At the r²SCAN level, HfNbCu [P4/nmm, no. 129] shows an electronic DOS at the Fermi energy of 0.77 per eV per atom.

According to r²SCAN, Bi2CuIrO8 [Cmmm, no. 65] has a calculated E_gap of 0.00 eV.

According to a learned potential, on slabs that it relaxed and DFT didn't, NaCo3O6 [C2/m, no. 12] has an average surface energy of the equilibrium crystal shape from slabs relaxed with a machine-learned potential rather than DFT of 0.87 J m⁻², a percentage area of the dominant form in the equilibrium habit, from slabs optimised with a machine-learned interatomic potential and not DFT of 43 %, a flatness of the Wulff polyhedron based on surface slabs relaxed only with a machine-learned force field of 2.161, a Wulff shape elongation (MLIP-relaxed slabs, no DFT relaxation) of 1 and a sphericity Ψ of the Wulff construction from slabs optimized with a machine-learned interatomic potential and not with DFT of 0.82.

According to r²SCAN, Bi(SeO3)Cl [P212121] has a second-order elastic constant C11 of 22.7 GPa, a second-order elastic constant C12 of 11.8 GPa, a second-order elastic constant C13 of 20.0 GPa, a second-order elastic constant C22 of 67.8 GPa, a second-order elastic constant C23 of 17.2 GPa and a second-order elastic constant C33 of 49.6 GPa.

According to r²SCAN, La2RhZn2 [C2/m, no. 12] has a volume of 24.4 Å^3/atom.

Experiment gives Co2TiSn (Fm-3m) a volume of 13.91 Å³/atom (diffraction). According to r2SCAN+D3, Heusler Co2TiSn [Fm-3m, no. 225] has a volume of 13.7 Å^3/atom.

According to r2SCAN+rVV10, cubic Ag (111) grown on orthorhombic CdP2 (100), coincidence cell 2 (remark: this method failed a lab check: work of separation) has a separation work of 1.13 J m⁻².

At the r2SCAN+U level, Mn2ThO6 [C2/m] shows a size of the spin moment per manganese atom with spin-orbit interaction included of 2.57 Bohr magnetons.

According to r²SCAN, AlGa2N3 [Imm2, no. 44] has a bulk modulus B0 of 204 GPa.

According to r²SCAN, Sr2Pt6BP [R-3m, no. 166] has a zz component of the Sr electric-field-gradient tensor in its principal axis system of -0.35 ×10²¹ V/m², a Sr quadrupolar asymmetry parameter ηQ of 0.00, an absolute value of eQV_zz/h at the strontium nucleus of 2.62 MHz, a highest Sr NQR frequency of 0.436 MHz, a zz component of the B electric-field-gradient tensor in its principal axis system of 0.20 ×10²¹ V/m² and a B quadrupolar asymmetry parameter ηQ of 0.00.

According to r²SCAN, Dy3Cu4Si4 [Immm] has a formation energy of -0.69 eV atom⁻¹.

At the r²SCAN level, AgAu3Hg4Se3S [P1] (remark: doubtful: it relaxed to a cell whose proportions differ from the given one's by over 8%) shows a formation energy of -0.15 eV atom⁻¹.

At the r2SCAN+U+rVV10 level, InTiVCl6 [C2/c, no. 15] shows an n-type DOS effective mass of 10 mₑ, an electron effective density of states (Nc) at room temperature of 8e+20 cm^-3, a gap to the next-higher conduction band in the same spin channel of 0.00 eV, a mh of 10 mₑ, a hole DOS effective mass of 7.6 mₑ and a valence band effective density of states Nv at room temperature of 5.3e+20 cm^-3.

At the PET-OMat-S (machine-learned potential) level, Si2C3 [I-4m2, no. 119] (at 2.5 GPa) shows an average κL at room temperature of 71.82 W/(m·K), a phonon thermal conductivity perpendicular to the c-axis at room temperature of 78.60 W/(m·K) and an average lattice thermal conductivity of the isotopically pure crystal at room temperature of 76.04 W/(m·K).

At the r2SCAN+rVV10 with HSE06 band edges level, the orthorhombic LaRhO3 (100)/cubic Si (110) heterojunction shows a barrier height for holes going from LaRhO3 to Si of -1.01 eV and a barrier height for electrons going from Si to LaRhO3 of 0.0167 eV.

According to r2SCAN+rVV10, K3IBr2 [P-3m1] has a zz component of the I electric-field-gradient tensor in its principal axis system of 4.19 ×10²¹ V/m², an I quadrupolar asymmetry parameter ηQ of 0.00, an absolute value of eQV_zz/h at the iodine nucleus of 69.8 MHz, a highest I NQR frequency of 20.9 MHz, a zz component of the Br electric-field-gradient tensor in its principal axis system of -1.13 ×10²¹ V/m² and a Br quadrupolar asymmetry parameter ηQ of 0.00.

According to r²SCAN, LiAg3Ru2O6 [C2/m, no. 12] has a mean Bader atomic volume of lithium of 2.9 Å³, a mean Bader atomic volume of silver of 18.0 Å³, a mean Bader atomic volume of ruthenium of 10.5 Å³ and a mean Bader atomic volume of oxygen of 11.5 Å³.

At the r²SCAN level, L12 TiPt3(111) [Pm-3m, no. 221] (TiPt3 termination above TiPt3) shows a tensile surface stress τ averaged over in-plane directions of 4.0 N/m.

According to GGA-PBEsol, HfTi4MoN6 [C2/m, no. 12] has an average DOS within approximately ±0.4 eV of the Fermi level of 0.396 states/eV per atom, a Hill-averaged shear modulus GH of 181.2 GPa, a VRH-averaged elastic modulus E of 451.5 GPa, a νH of 0.246, a polycrystalline P-wave velocity of 8.312 km/s and a shear sound speed (polycrystalline) of 4.824 km/s.

According to r2SCAN+rVV10 shifted to the HSE06 gap, W2MoSe2S4 [P3m1, no. 156] has an ordinary index no at 589 nm (E ⊥ c) of 4.63 and a refractive index nc at 589 nm of 3.11.

At the r2SCAN+rVV10 level, Mo2TeSe3 [P-6m2, no. 187] (at 300 K) shows a median phonon group velocity (heat-carrying modes, κ_max direction) of 2.2 km/s and a median lifetime of heat-carrying phonons along the direction of highest thermal conductivity of 30 ps.

According to r2SCAN+rVV10, PtF5 [P21/c, no. 14] has a mean Bader atomic volume of platinum of 11.3 Å³ and a mean Bader atomic volume of fluorine of 12.8 Å³.

At the r²SCAN level, LaMgAgAu [F-43m, no. 216] shows a formation energy of -0.51 eV atom⁻¹.

According to r²SCAN, TlCuTiSe3 [P21/m, no. 11] has a formation energy of -0.87 eV atom⁻¹.

According to r2SCAN50, Bi2TeO6 [Cmce, no. 64] (-1% biaxial strain in the (100) plane) has a calculated direct gap Eg,dir of 5.812 eV.

At the r2SCAN+rVV10 level, Rb3Tb3TeS8 [R-3m, no. 166] shows a volume of 28.6 Å^3/atom.

According to HSE12+SOC, Y2TaNbN4O2 [Pm, no. 6] has a polycrystalline P-wave velocity of 6.405 km/s, a shear sound speed (polycrystalline) of 3.283 km/s and a Debye temperature from elastic constants of 467.1 K.

At the r2SCAN+U+rVV10 level, Tl2CuVCl6 [P-3m1, no. 164] shows a zz component of the V electric-field-gradient tensor in its principal axis system of 6.50 ×10²¹ V/m², a V quadrupolar asymmetry parameter ηQ of 0.00, an absolute value of eQV_zz/h at the vanadium nucleus of 8.17 MHz, a highest V NQR frequency of 1.75 MHz, a zz component of the Cl electric-field-gradient tensor in its principal axis system of -6.73 ×10²¹ V/m² and a Cl quadrupolar asymmetry parameter ηQ of 0.85.

According to r2SCAN+rVV10, Cs3Tb3PuS8 [R-3m, no. 166] has a net non-4f magnetic moment of 4 μB per formula unit and a magnetization excluding 4f moments of 0.10 T.

At the r2SCAN+rVV10 level, tetragonal HfO2(101) shows a valence band maximum below the vacuum level of 7.30 eV.

According to r2SCANh, MgZrIrIn [F-43m, no. 216] (-1.5% biaxial strain in the (001) plane) has a volume of 17.7 Å^3/atom.

According to r2SCAN+rVV10, Cs2Rb3CuSb2 [R-3m, no. 166] has an average Cs Bader charge of 0.66 e, an average Rb Bader charge of 0.70 e, an average Cu Bader charge of -0.32 e and an average Sb Bader charge of -1.55 e.